Simulation summary

Compound  Space group  System  experimental value  Method  Remark  Magnetization M [μ_B/atom]
GaInNiO₄  C2/c  -  -  r2SCAN+U  -  0.00
AlZn₂AgTe₄  I4̄2m  -  -  HSE06  -  0.00
ZrSe₂  P3̄m1  -  -  HSE06+D3  -  0.00
IrBaSiO₆  P312  +2% axial strain along [112̄0] at fixed cross-section  -  r²SCAN  -  0.32
Co₃Mn  Pm3̄m  -  Co0.75Mn0.25 (alloy, Fm-3m): saturation moment per atom = 0.5 μB (magnetisation)  r²SCAN  -  2.25
PbLa2S4  I-42d  -  -  r2SCAN+rVV10  -  0.00
Ca3PCl3  Pm-3m  -  -  r2SCAN+rVV10  -  0.00
Pt₆NiMn  P4/mmm  -  -  r²SCAN  -  0.00
LiGe  R-3m  -  -  r²SCAN  -  0.00
Ruddlesden–Popper Ru₂Sr₃O₇  Ccce  -  -  r²SCAN  the magnetic order is undecided  0.33
RaMn2Sb2  I4/mmm  -  -  r2SCAN+rVV10  -  0.00
LaCoNiAs2  P4/nmm  -  -  r²SCAN  -  0.20